Calculated properties

r2SCAN+rVV10 gives the cesium yttrium magnesium selenide CsYMgSe3 (Cmcm) a hole mass (along a) of 0.56 m_e, a hole mass (along b) of 3.2 m_e and a hole mass (along c) of 3.6 m_e. r2SCAN gives LaIrCu (Imma) a shear modulus of 37.7 GPa, a Young's modulus of 103 GPa, a Poisson ratio of 0.37, a density of 11.9 g/cm³, a hydrostatic bulk modulus of 129 GPa and a universal anisotropy index of 0.87. r2SCAN+U predicts that the indium vanadium fluoride In2VF4 (Pbam) (remark: may be too low, without LO-TO splitting) has a highest phonon frequency of 420 cm-1. r2SCAN + SOC gives SiAsTe3 (R-3) (remark: The undoped crystal's own electrons and holes change the coefficient by 10 μV/K or more up to 10¹⁸ per cm³ at 600 K and up to 10¹⁹ at 900 K, and the second set's often at heavier doping and lower temperature too. Those values hang on the gap, and on giving electrons and holes the same relaxation time. r2SCAN usually makes a gap too narrow. HSE06 gives these bands a gap of 0.89 eV) a undoped carriers of each sign (600 K) of 7.1e+16 per cm³ and a undoped carriers of each sign (900 K) of 1.6e+18 per cm³. r2SCAN gives BaZrTeO6 (P-31c) an electron Frohlich coupling of 3.38, an electron polaron binding of 180 meV, an electron polaron mass of 1.7 m_e and a mean longitudinal polar phonon of 53 meV. r2SCAN+rVV10 gives the thallium silver selenide TlAg4Se3 (P4/mmm) a volume of 23.0 Å³ per atom. r2SCAN+rVV10 with HSE06 band edges predicts that v_Te in silver copper aluminum telluride AgCuAl2Te4 (I-4) has an emission width at 300 K (hole capture at charge -1) of 0.25 eV. r2SCAN+rVV10 with HSE06 band edges gives Ho_Bi in barium bismuth indium selenide Ba2BiInSe5 (Cmc2_1) (in the growth regime where the defect forms most readily) a formation energy with Fermi level in mid gap of -0.05 eV. r2SCAN gives the Ti-Co-Zn compound Ti2Co2Zn (P4/mbm) a field gradient Vzz (Ti) of 3.62 ×10²¹ V/m², a field gradient's asymmetry (Ti) of 0.19, a quadrupole coupling size (Ti) of 21.6 MHz, a highest NQR line (Ti) of 4.62 MHz, a field gradient Vzz (Co) of 3.86 ×10²¹ V/m² and a field gradient's asymmetry (Co) of 0.07. r2SCAN+rVV10 gives Bi3SBr7 (P3m1) a distance to the next valence band of 0.00 eV. r2SCAN with HSE06 band edges gives Pt2Te3/AlN (0001) (remark: this method failed its lab check) an electron barrier of 1.32 eV and a hole barrier of 4.29 eV. r2SCAN gives RuSeS (P2_13) (absolute temperature 600 K) a frequency below which heat is carried (50%) of 92 cm-1 and a frequency below which heat is carried (90%) of 163 cm-1. PET-OMat-S (machine-learned potential) predicts that the barium indium oxide Ba3In2O6 (I4/mmm) (-0.8% (001) biaxial strain) has a volume of 17.9 Å³ per atom. Experiment gives unstrained Ba3In2O6 (I4/mmm) a volume of 17.33 Å³/atom (diffraction). r2SCAN predicts that Y2C3N6 (C2/m) (-2.4% (001) biaxial strain) has an energy relative to the unstrained cell of 9.061 meV/atom and a mean in-plane stress, positive in tension of -4.575 GPa. r2SCAN gives the Ca-Au-Sn compound Ca2Au6Sn (P-3m1) a permittivity at 633 nm (ε1) of -15 and a permittivity at 633 nm (ε2) of 17. PBEsol gives Pt2CuAl (P2/m) a density of states within about 0.2 eV of the Fermi level of 0.508 states/eV per atom and a mean Fermi velocity of 4.942 10⁵ m/s. r2SCAN predicts that the strontium platinum phosphide SrPtP (P2_13) has a bulk modulus of 95 GPa. r2SCAN predicts that the lanthanum tin fluoride LaSnF7 (P2_1) (remark: signs depend on the cell's orientation) has an electrons' part of the Pockels coefficient (r32) of -0.07 pm/V, an electrons' part of the Pockels coefficient (r12) of -0.07 pm/V, an electrons' part of the Pockels coefficient (r43) of -0.07 pm/V, an electrons' part of the Pockels coefficient (r52) of -0.07 pm/V, an electrons' part of the Pockels coefficient (r61) of -0.07 pm/V and an electrons' part of the Pockels coefficient (r22) of 0.29 pm/V. r2SCAN+rVV10 with HSE06 band edges predicts that Pna2_1 BiInO3 (100)/Pnma Sb2Se3 (100) has a valence offset (film less substrate) of -1.25 eV and a conduction offset (film less substrate) of 1.25 eV. r2SCAN+rVV10 gives Pca2_1 HfO2 (100) deposited on P-3m1 SrZn2As2 (0001) a work of separation of 0.94 J/m², a shortest distance across of 1.99 Å and an interface dipole of -0.65 eV. r2SCAN+rVV10 gives the barium vanadium sulfide Ba3V2S8 (R-3m) a formation energy of -1.72 eV per atom. r2SCAN predicts that the Y-Pt-Sn compound Y3PtSn3 (C2/m) has a states at the Fermi level of 0.53 per eV per atom. ensemble Monte Carlo (on r2SCAN's valleys corrected by HSE06) gives ScIn3S6 (R3) a fall of the electrons' velocity between the field of its maximum and twice that field of 28 %, a maximum drift velocity of electrons of 1.026 10⁷ cm/s, a field at which electrons reach 90% of their maximum velocity of 120 kV/cm, an electron mobility along the field by Monte Carlo of 120 cm²/(V s), a field at the electrons' peak velocity of 180 kV/cm and a mean energy of electrons at 100 kV/cm of 0.073 eV. r2SCAN gives HfRhPt6 (P4/mmm) a formation energy of -0.55 eV per atom. r2SCAN with HSE06 band edges predicts that In_Si in titanium iron ruthenium silicide TiFeRuSi (F-43m) (in the growth regime where the defect forms most readily) has a formation energy with Fermi level in mid gap of 1.09 eV. r2SCAN+rVV10 predicts that YMnB (P4/nmm) has a layer thickness between outermost nuclei of 4.78 Å, a layer strain when freed of -0.8 %, a layer spacing in the crystal of 7.94 Å and a shortest contact between layers of 3.96 Å. r2SCAN+U gives the sodium silver iron chloride NaAgFeCl4 (I2_12_12_1) an energy above hull of 34 meV/atom and a density of 3.30 g/cm³. r2SCAN + SOC gives Tl3ZrF7 (R3m) a valence spin splitting of 0.00 meV, a conduction spin splitting of 0.00 meV and a conduction spin splitting coefficient α of 0.10 eV Å. PBEsol+D3 gives Ga4P3As (P-43m) (on the lattice of Ga4P3Sb) a calculated smallest direct gap of 0.978 eV. r2SCAN, with HSE06's ε∞ gives the yttrium titanium ruthenium oxide YTiRuO6 (P2_1/m) a highest vibration at Γ, with the longitudinal shift of 841 cm⁻¹ and a static birefringence of 1.65. r2SCAN gives Ba2YRuO6 (Fm-3m) a shear modulus of 83.4 GPa, a Young's modulus of 211 GPa, a Poisson ratio of 0.26, a density of 6.39 g/cm³, a hydrostatic bulk modulus of 149 GPa and a universal anisotropy index of 0.30. r2SCAN predicts that the Mg-Rh-Pd compound Mg2RhPd9 (P4/mmm) has a plasma frequency of 3.34 eV, a rms Fermi velocity of 2.46 ×10⁵ m/s, a resistivity times mean free path of 13.5 ×10⁻¹⁶ Ω m², a lowest plasma frequency of 2.00 eV, a highest plasma frequency of 3.84 eV and a resistivity times mean free path along best axis of 10.7 ×10⁻¹⁶ Ω m².